formula, space group, experimental value, functional, result
Cs2NpO2F4, "C2/m, monoclinic", -, DFT-r2SCAN, calculated Eg (direct) 1.71 eV; calculated band gap in the presence of spin-orbit coupling 1.34 eV
Sn2P2S6, "Pc, monoclinic", -, GW (G0W0 from r²SCAN), "calculated Eg (direct) 3.35 eV; QP weight at the VBM 0.77; Z_CBM 0.79; calculated band gap in the presence of spin-orbit coupling 3.22 eV; calculated direct gap Eg,dir with spin-orbit coupling included 3.32 eV"
GaPON2, "Cc, monoclinic", -, DFT-HSE06, calculated Eg (direct) 5.81 eV; calculated band gap in the presence of spin-orbit coupling 5.73 eV; calculated density 3.80 g cm⁻³; energy above the lowest-energy combination of other phases -76 meV atom⁻¹
CeZnSiH, "P3m1, trigonal", -, DFT-HSE06, calculated Eg (direct) 0.77 eV
PBr5, Pbcm, -, DFT-HSE06, calculated Eg (direct) 2.87 eV; calculated band gap in the presence of spin-orbit coupling 2.72 eV
Al2TeS4, "I4/m, tetragonal", -, HSE06+D3, calculated Eg (direct) 2.82 eV; calculated band gap in the presence of spin-orbit coupling 2.44 eV; calculated density 3.41 g cm⁻³; energy above the lowest-energy combination of other phases 60 meV atom⁻¹
Fr3LaBi2O6, "P-3m1, trigonal", -, DFT-HSE06, "calculated Eg (direct) 4.03 eV; calculated band gap in the presence of spin-orbit coupling 3.78 eV; calculated direct gap Eg,dir with spin-orbit coupling included 3.82 eV"
NaAl11O17, P63/mmc, band gap 6.0 eV (β-alumina), DFT-r2SCAN, calculated Eg (direct) 5.45 eV
SrSeO4, "P21/c, monoclinic", -, DFT-HSE06, calculated Eg (direct) 5.99 eV; calculated band gap in the presence of spin-orbit coupling 5.97 eV
CsNaZn2Br6, "C2/c, monoclinic", -, r²SCAN+rVV10, calculated Eg (direct) 4.15 eV
AlIrBr6, C2, -, r²SCAN+rVV10, calculated Eg (direct) 2.23 eV; calculated band gap in the presence of spin-orbit coupling 2.13 eV
K3ReCl2F6, "C2/m, monoclinic", -, DFT-HSE06, calculated Eg (direct) 1.99 eV
Li3Mg(CO3)(PO4), P-1, -, DFT-HSE06, calculated Eg (direct) 7.49 eV; calculated density 2.52 g cm⁻³; energy above the lowest-energy combination of other phases 38 meV atom⁻¹
CuMoC2O4NH5, P-1, -, DFT-HSE06, calculated Eg (direct) 3.64 eV
Hf2TeS3, "P-3m1, trigonal", -, DFT-HSE06, calculated Eg (direct) 0.81 eV; calculated band gap in the presence of spin-orbit coupling 0.49 eV
Tl2GeCl2F4, "C2/m, monoclinic", -, r²SCAN+rVV10, calculated Eg (direct) 4.46 eV; calculated band gap in the presence of spin-orbit coupling 3.86 eV
Rb2MnSnCl6, "Fm-3m, cubic", -, DFT-HSE06, calculated Eg (direct) 3.44 eV; calculated band gap in the presence of spin-orbit coupling 3.29 eV
Sr2PbUS6, "R3, rhombohedral", -, DFT-HSE06, "calculated Eg (direct) 1.71 eV; calculated band gap in the presence of spin-orbit coupling 1.05 eV; calculated direct gap Eg,dir with spin-orbit coupling included 1.42 eV"
Rb3GaBi2, "Ibam, orthorhombic", -, DFT-HSE06, calculated Eg (direct) 0.48 eV; calculated band gap in the presence of spin-orbit coupling 0.00 eV
InSe, Pnnm, InSe (hexagonal layered): smallest direct gap 1.4 eV; InSe (phase not stated): band gap 1.2 eV, DFT-HSE06, calculated Eg (direct) 1.86 eV; calculated band gap in the presence of spin-orbit coupling 1.17 eV
NaAsSe2, "Pbca, orthorhombic", "NaAsSe2 (gamma, monoclinic Pc): band gap 1.87 eV (powder, 300 K, diffuse reflectance)", HSE06+D3, calculated Eg (direct) 1.62 eV
Rb4TlCl5, "I4/m, tetragonal", -, r²SCAN+rVV10, calculated Eg (direct) 4.51 eV; calculated band gap in the presence of spin-orbit coupling 4.02 eV
Tutton salt Tl2Zn(SeO4)2·6H2O, -, -, DFT-HSE06, "calculated Eg (direct) 5.43 eV; calculated band gap in the presence of spin-orbit coupling 5.27 eV; calculated direct gap Eg,dir with spin-orbit coupling included 5.27 eV"
Na2LiZnBr5, Cmc21, -, DFT-HSE06, "calculated Eg (direct) 4.58 eV; calculated band gap in the presence of spin-orbit coupling 4.46 eV; calculated direct gap Eg,dir with spin-orbit coupling included 4.46 eV"